Simulation summary

triclinic Li8Nb2O9 in P-1, N incorporated on the O sublattice, Wyckoff 2i, at 0.1 0.38 0.66 in direct coordinates by r2SCAN with HSE06 band edges (remark: further charges may be stable) => ZPL energy for electron capture by the 0 charge state 2.94 eV, relaxation energy for electron capture in charge state 0 1.30 eV, average phonon energy for electron capture in charge state 0 67 meV, Huang–Rhys factor (lower bound) for electron capture in the 0 charge state 19.4, classical energy barrier to non-radiative electron capture by the defect in charge state 0 0.52 eV, photoluminescence peak energy for radiative recombination of a conduction-band electron with the defect in charge state 0 1.64 eV
CaMn2O2(PO4)2 in Fddd by r2SCAN+U => Curie–Weiss temperature -289 K
C10H8I3N2Sb in P-1 by r2SCAN+rVV10 => N 2p orbital occupancy per atom 3.3, DOS-weighted average of E − E_VBM over occupied N 2p states -5.19 eV, H 1s orbital occupancy per atom 0.7, DOS-weighted average of E − E_VBM over occupied H 1s states -6.62 eV, Sb 5s orbital occupancy per atom 1.9, DOS-weighted average of E − E_VBM over occupied Sb 5s states -7.88 eV
CuAl2-type AgIn2, ε_[001] = -1.5%, uniaxial by DFT (r2SCAN) (remark: doubtful: the k-mesh, or the interpolation on it, may be too coarse) => E(ε) − E(0) 1.156 meV/atom, uniaxial stress (+ tensile, − compressive) -0.641 GPa
rhombohedral ordered Ba1.5Sr0.5ZnWO6 in R3m, F incorporated on the O sublattice, Wyckoff position 9b at (0.17, 0.83, 0.58) by r2SCAN with HSE06 band edges (remark: further charges may be stable) => emission bandwidth at 300 K for hole capture by a center of charge 0 0.68 eV
tetragonal Ag2Cu5Al in I4/mmm, lattice fixed to that of Ag2Zn5Al by DFT-PBEsol => phonon contribution to the basal-plane electrical resistivity at 300 K 7.483 μΩ-cm, phonon-induced electrical resistivity in the c direction at 300 K 7.977 μΩ-cm, λe-ph 0.337, mean free path of electrons at 300 K 13.09 nm
hexagonal ordered GdBeGe0.5Si0.5 in P-6m2 by DFT (r2SCAN) => imaginary dielectric function ε2 (interband only) at 0.5 eV 1.5, imaginary dielectric function ε2 (interband only) at 0.75 eV 1.5, imaginary dielectric function ε2 (interband only) at 1 eV 3.9, imaginary dielectric function ε2 (interband only) at 1.25 eV 9.0, imaginary dielectric function ε2 (interband only) at 1.5 eV 16, imaginary dielectric function ε2 (interband only) at 2 eV 18
triclinic C16H28Cu4I4N4O2S2 in P-1 by r2SCAN+rVV10 => N 2p orbital occupancy per atom 3.3, DOS-weighted average of E − E_VBM over occupied N 2p states -5.67 eV, H 1s orbital occupancy per atom 0.6, DOS-weighted average of E − E_VBM over occupied H 1s states -6.56 eV, Cu 3d orbital occupancy per atom 9.8, DOS-weighted average of E − E_VBM over occupied Cu 3d states -1.48 eV
La2AuGa7 in P-4m2 by DFT (r2SCAN) => cell volume per atom 20 A^3/atom
Im-3m Na(100) on Fd-3m LiZn(100) by r2SCAN+rVV10 => separation work 0.738 J/m², shortest distance across the interface 2.93 Å, contact potential difference -0.691 eV
orthorhombic DyNiAl2 in Cmcm by DFT (r2SCAN) => elastic stiffness constant C11 187 GPa, elastic stiffness constant C12 62.5 GPa, elastic stiffness constant C13 86.5 GPa, elastic stiffness constant C22 144 GPa, elastic stiffness constant C23 51.8 GPa, elastic stiffness constant C33 173 GPa
monoclinic Na3Cr3MoO8 in C2/m by r2SCAN+U => energy separation to the next valence band of the same spin 0.00 eV
BaY2WTe6 in P-1 by DFT (r2SCAN) => formation energy from the elements -1.2 eV/atom
trigonal Sn2TeSe6 in P-31m by DFT (LDA) => calculated Eg 0.3 eV
trigonal Ru3P2 in P-3m1 by DFT (r2SCAN) => imaginary dielectric function ε2 (interband only) at 3 eV 18, imaginary dielectric function ε2 (interband only) at 5 eV 11
Sr3(BO3)P in P63/mmc, neutral O vacancy, O-rich by DFT (r2SCAN) => defect formation energy (no ionic relaxation) 6.67 eV, change in total magnetic moment 0.0 μ_B
FeCo7 in Fm-3m by DFT (r2SCAN) => d ln μ/d ln V of the magnetic moment μ 0.46, B 203 GPa
tetragonal DyCu2Si2 in I4/mmm by DFT (r2SCAN) => Dy 5d orbital occupancy per atom 2.4, band center ε_5d − EF of occupied Dy states -3.05 eV, Cu 3d orbital occupancy per atom 9.7, band center ε_3d − EF of occupied Cu states -3.92 eV, Si 3p orbital occupancy per atom 3.2, band center ε_3p − EF of occupied Si states -3.73 eV
trigonal Fe2CoIr6 in P-31m by optB86b-vdW => net magnetization 0.7 Bohr magnetons per atom
orthorhombic Ba2Au5In3 in Ibam by DFT (r2SCAN) => EFG tensor eigenvalue Vzz for Ba 1.40 ×10²¹ V/m², barium electric field gradient (EFG) asymmetry parameter 0.06, magnitude of the Ba quadrupole coupling constant 7.99 MHz, highest zero-field quadrupole resonance frequency of the Ba nuclei 4.00 MHz
KMnICl2 in P21/m by hybrid DFT (HSE06) => calculated minimum direct energy gap 5.07 eV, calculated band-gap energy (incl. SOC) 4.90 eV
tetragonal MnRh5Ir2 in I4/mmm by DFT (r2SCAN) => product of resistivity and electron mean free path along the least favourable axis 10.3 ×10⁻¹⁶ Ω m², spin polarisation of the current 22 %
Ba3In2O6 (001) (I4/mmm) on top of Ge (100) (Fd-3m) by r2SCAN+rVV10 with HSE06 band edges => hole barrier from Ba3In2O6 into Ge -2.83 eV, electron barrier from Ge into Ba3In2O6 -1.38 eV
tetragonal YSn3 in I4/mmm by SCAN => calculated Eg 0.0 eV
fluorite thoria by DFT (r2SCAN) => cell volume per atom 15 A^3/atom; vs expt.: volume 14.57 Å³/atom (diffraction)
hexagonal Mn3RhH in P6_3/mmc by DFT (r2SCAN) => net magnetization 0.0 Bohr magnetons per atom
Ag3Co5 in Pmm2 by MACE-MPA-0 (machine-learned potential) => lowest zone-center optical phonon frequency (negative if imaginary) 48.08 cm^-1
tetragonal Mg12RhIn3 in P4/mmm by PET-OMAD-S (machine-learned potential) => C44 25.21 GPa, Poisson's ratio (Voigt–Reuss–Hill average) 0.284
monoclinic K3InCl6 in P2_1/c by r2SCAN+rVV10 => In–Cl nearest-neighbor distance 2.48 Å, K–Cl nearest-neighbor distance 2.98 Å
orthorhombic YAlGeO5 in Pbam, CB electrons by HSE06 + SOC => maximum S²σ/τ at 300 K 2.8 ×10¹⁰ W/(m K² s), maximum S²σ/τ at 600 K 7.5 ×10¹⁰ W/(m K² s), maximum S²σ/τ at 900 K 13 ×10¹⁰ W/(m K² s)
Ba2LaFeO6 in Fm-3m by r2SCAN+U => EFG tensor eigenvalue Vzz for Ba 0.017 ×10²¹ V/m², barium electric field gradient (EFG) asymmetry parameter 0.00, magnitude of the Ba quadrupole coupling constant 0.097 MHz, highest zero-field quadrupole resonance frequency of the Ba nuclei 0.048 MHz, EFG tensor eigenvalue Vzz for La -0.04 ×10²¹ V/m², lanthanum electric field gradient (EFG) asymmetry parameter 0.00
CuAsF6 in Fm-3m by DFT (r2SCAN) => average QTAIM charge of Cu 1.09 e, average QTAIM charge of As 3.08 e, average QTAIM charge of F -0.70 e